DFT results

formula	space group	observed	method	remark	theoretical Eg [eV]
TiCd2	P6/mmm	-	r²SCAN+SOC	-	0.00
As2S3	Pnma, #62	As2S3 (amorphous): optical gap = 2.32 eV (Tauc plot)	HSE06+D3(BJ)	-	1.82
Ba2AgCuAl6	R-3m, #166	-	HISS	-	0.00
delafossite AgAlO2	R-3m, #166	optical gap = 3.6 eV (powder, diffuse reflectance)	HSE06 hybrid DFT	-	2.81
Rb2Er2PaS6	C2/m, #12	-	HSE06 hybrid DFT	4f levels left out	1.99
MgAs2O6	P-31m, #162	-	r2SCAN meta-GGA	-	4.05
YCu4ZnGa2	R-3m	-	r2SCAN meta-GGA	-	0.00
RhCu4Au3	I4/mmm, #139	-	HSE06 hybrid DFT	-	0.00